r2SCAN predicts that Bi2OS2 [P4/nmm] has an optical permittivity ε_opt of 13.56.
PBEsol predicts that TiRuAl intermetallic [I4mm] has a density ρ of 6.740 g cm⁻³, a mean nearest-neighbor separation of 2.598 Å, a length of lattice vector a of 3.091 Å, a c-axis length of 9.073 Å and a ⟨d⟩ from the Ru site to its 12 NNs of 2.766 Å.
PBE+U predicts that iron(III) fluoride [Im3̄] has a maximum magnetic moment on an individual atom of 4.00 μ_B, a J_s of 0.00 T and an energy by which FM order is favored over the best competing order of -179 meV per magnetic atom. In the lab, FeF3 (R-3c) shows a saturation magnetisation of 0.004 T (300 K). In the lab, FeF3 (pyrochlore, Fd-3m) shows an ordered moment of 3.32 μB (for Fe, neutron diffraction).
PBEsol predicts that rutile-type osmium dioxide (pressurized to 10 GPa) has a basal-plane ρ_e-ph at 300 K of 25.34 micro-ohm cm, a 300 K lattice-scattering resistivity along c of 29.79 micro-ohm cm, an EPC constant λ of 0.457 and an electronic mean free path ℓ at 300 K of 7.381 nm. Experimentally, OsO2 (P42/mnm) at ambient pressure has a resistivity of 22.4 μΩ cm (single crystal, 295 K) and a resistivity of 60 μΩ cm (single crystal, 300 K, approximate value).
r2SCAN predicts that K₂PdTeO₅ [P2₁/m] has a volume per atom of 17.1 Å3/atom.
PBEsol gives GaScN2 [R3m] a min. optical phonon freq. at Γ (imag. as negative) of 123.1 1/cm.
r2SCAN+rVV10 gives half-Heusler ScRhTe a density ρ of 7.48 g cm⁻³ and a cohesion energy of 5.38 eV atom⁻¹.
PBEsol predicts that B2 IrAl ((001) plane strained biaxially by -1%) (remark: without LO-TO splitting) has a highest Γ-point phonon frequency of 299 1/cm.
optB86b-vdW gives aluminum oxychloride [Pmmn] a net spin moment of 0.00 Bohr magnetons per atom.
rVV10 gives ordered Hf₀.₅Zr₀.₅O₂ [Pc] (pressurized to 8 GPa) (remark: doubtful) a hole conductivity effective mass (directional harmonic mean) of 1.659 m_0.
r2SCAN gives MnCuAl₂ intermetallic [I4/mmm] a maximum magnetic moment on an individual atom of 3.07 μ_B, a J_s of 0.00 T, a Fermi-level spin polarization magnitude of 0.0 % and an energy by which FM order is favored over the best competing order of -165 meV per magnetic atom.
LDA predicts that yttrium cobalt boride (YCo₂B₂) [I4/mmm] has a volume per atom of 11.1 Å3/atom. As measured, YCo2B2 (I4/mmm) has a volume of 11.84 Å³/atom (diffraction).
r2SCAN+rVV10 gives LaYSiI₂ [C2/m] a largest principal value of ω_p of 3.04 eV and a maximum-to-median ratio of the three principal plasma frequencies of 3.7.
PBEsol predicts that α-diplatinum silicide ([100]–[001] shear strain: +2.25%) has an electronic density of states near the Fermi level (within about 0.2 eV) of 0.249 states/eV per atom, an average band velocity magnitude at E_F of 10.47 10⁵ m/s, a Drude plasma energy ħω_p averaged over directions of 7.260 eV, a product of resistivity and electron mean free path, averaged over directions of 10.74 10⁻¹⁶ Ω m², an elastic strain energy of 1.690 meV per atom and a shear stress component of 1.518 GPa.
PBE predicts that Fe(OH)Cl [Pmc2₁] has a density ρ of 3.23 g cm⁻³, a decomposition energy (negative if stable) of 98 meV per atom and a cohesion energy of 3.79 eV atom⁻¹.
r2SCAN+rVV10 gives Rb2ZnCl4 [Pnma] a net spin moment of 0.00 Bohr magnetons per atom.
PBEsol gives RuGa intermetallic [R3̄m] a calculated E_g of 0.00 eV.
HSE06 predicts that beryllium indium telluride (BeIn₂Te₄) [I4̄2m] has a calculated E_g of 1.40 eV.
PBEsol gives molybdenum (ε_biax = +1.6% in the (001) plane, all other strains zero) a mean nearest-neighbor separation of 2.739 Å, a shortest center-to-vertex distance in the Mo coordination polyhedron of 2.739 Å and a maximum distance from Mo to its first-shell neighbors of 2.739 Å.
r2SCAN predicts that B2 SiOs has an electronic density of states near the Fermi level (within about 0.2 eV) of 0.115 states/eV per atom, a Drude plasma energy ħω_p averaged over directions of 6.202 eV and a product of resistivity and electron mean free path, averaged over directions of 16.06 10⁻¹⁶ Ω m².
PET-MAD-S 1.6 (machine-learned potential) predicts that ordered Sc₀.₅In₀.₅N [R3m] has a min. optical phonon freq. at Γ (imag. as negative) of 108.3 1/cm, a direction-averaged lattice contribution to the thermal conductivity at 300 K of 62.51 W m⁻¹ K⁻¹, a lattice thermal conductivity κ_⊥ (normal to c) at 300 K of 72.25 W m⁻¹ K⁻¹, a lattice thermal conductivity κ_L along c at 300 K of 43.04 W m⁻¹ K⁻¹ and an orientation-averaged phonon thermal conductivity at 300 K for isotopically pure material of 62.82 W m⁻¹ K⁻¹.
LAK gives RbLaO2 [R-3m] a calculated minimum vertical band gap of 3.896 eV.
HSE06 gives gamma-indium monoselenide [R3m] a calculated minimum direct energy gap of 1.04 eV. In experiments on it, the smallest direct gap is 1.35 eV (rhombohedral).
PBEsol predicts that TiCu₂Ga intermetallic [Fm3̄m] has a formation energy from the elements of -0.27 eV atom⁻¹.
r2SCAN gives rubidium hydrogen selenide [P2₁/m] a net spin moment of 0.00 Bohr magnetons per atom.
PBEsol on HSE06 bands + SOC predicts that B₂PSb [R3m] (remark: doubtful) has a hole mobility at 300 K averaged over x, y and z of 2283 cm²/Vs, a μ_h (⊥ c, 300 K) of 2949 cm²/Vs, a hole mobility along the c axis at 300 K of 951.8 cm²/Vs, a 300 K mobility of holes in the loading direction of 951.8 cm²/Vs and an average μ_h normal to the stress axis at 300 K of 2949 cm²/Vs.
r2SCAN+U gives erbium vanadium oxide (ErVO₃) [Pnma] a formation energy from the elements of -3.33 eV atom⁻¹.
HSE03 gives a 2D form of VSSe a largest on-site spin moment of 1.219 μ_B.
r2SCAN predicts that cesium gold telluride (CsAu₃Te₂) [P3̄m1] has an average electron effective mass of 0.31 m_0.
PBE predicts that plutonium ruthenium boride (PuRuB₂) [Pnma] has a density ρ of 12.28 g cm⁻³, a decomposition energy (negative if stable) of -7 meV per atom, a cohesion energy of 6.10 eV atom⁻¹ and a total DOS at the Fermi energy of 1.60 per eV per atom.
LDA gives D022 vanadium trialuminide (-1.6% [110] uniaxial strain) (remark: doubtful) an electronic density of states near the Fermi level (within about 0.2 eV) of 0.208 states/eV per atom.
r2SCAN gives CuNi(TeO₃)₂ [P2₁/m] a density ρ of 6.60 g cm⁻³ and a cohesion energy of 4.01 eV atom⁻¹.